DFT results

At the GGA-PBEsol level, PdGa [Pm-3m] shows a DOS within ~0.4 eV of E_F of 0.352 states/eV per atom, a Hill shear modulus of 29.85 GPa, a VRH Young's modulus of 84.29 GPa, a second-order elastic constant C11 of 179.6 GPa, a second-order elastic constant C12 of 149.9 GPa and a second-order elastic constant C44 of 47.55 GPa.
At the DFT-LDA level, a neutral Pd interstitial in PdNi3Se6 [R3] (30-atom cell) shows a DOS within ~0.4 eV of E_F of 0.600 states/eV per atom.
At the MGGAC level, TiW4Se10 [P-3m1] shows a DOS within ~0.4 eV of E_F of 0.434 states/eV per atom.
At the r2SCAN+SOC level, the point defect Laᵢ× in La₄BiAsSe₂ [P2/m] (32 atoms/cell) shows a DOS within ~0.4 eV of E_F of 0.472 states/eV per atom.
At the vdW-DF-C09 level, HfZr₂N [Cmc2₁] shows a DOS within ~0.4 eV of E_F of 0.676 states/eV per atom.
According to r2SCAN-L, Rh₂PtTi₄ [R3̄m] has a DOS within ~0.4 eV of E_F of 1.179 states/eV per atom.
At the AM05 level, rock-salt CrN shows a DOS within ~0.4 eV of E_F of 0.935 states/eV per atom, a near-E_F spin polarization of 60.74 % and a largest local spin magnetic moment μ_spin of 2.350 Bohr magnetons. Measurements on CrN (Fm-3m) find an ordered moment of 2.4 μB (for Cr, in the orthorhombic phase below the Néel point, by neutron diffraction).
At the HSE03 level, Ti12CO3N2 [Cmm2] (at 2.5 GPa) shows a DOS within ~0.4 eV of E_F of 0.417 states/eV per atom.
At the GGA-PBEsol level, LaPd₆Cu₆ [C2/m] shows a DOS within ~0.4 eV of E_F of 0.335 states/eV per atom.
At the DFT-LDA level, Rh₆NiAl₅ [Cmmm] shows a DOS within ~0.4 eV of E_F of 0.596 states/eV per atom, a near-E_F spin polarization of -22.96 % and a largest local spin magnetic moment μ_spin of 0.449 Bohr magnetons.
At the rVV10 level, Hf2PtSeS3Te2 [Cm] shows a DOS within ~0.4 eV of E_F of 0.349 states/eV per atom and an excess enthalpy over a mechanical mixture of Cm Hf₂PtSe₄Te₂ and Cm Hf₂PtS₄Te₂ of 6.159 meV/atom.
According to GGA-PBEsol, BaCu₂O₃ [Cmmm] has a DOS within ~0.4 eV of E_F of 0.300 states/eV per atom.
At the HSEsol level, the point defect V_C× (site 4 of 4) in Ti₅NbAl₂C₄ [P3m1] (48 atoms/cell) shows a DOS within ~0.4 eV of E_F of 0.272 states/eV per atom.
At the HISS level, the point defect Br_S in a sheet of TaS₂ (1 out of 24) shows a DOS within ~0.4 eV of E_F of 0.171 states/eV per atom.
According to r2SCAN meta-GGA, the point defect V_Ir× in IrSn₄ [C2/m] (30 atoms/cell) has a DOS within ~0.4 eV of E_F of 0.379 states/eV per atom.
According to GAM, Pd3Sn2S2 [I213] has a DOS within ~0.4 eV of E_F of 0.396 states/eV per atom.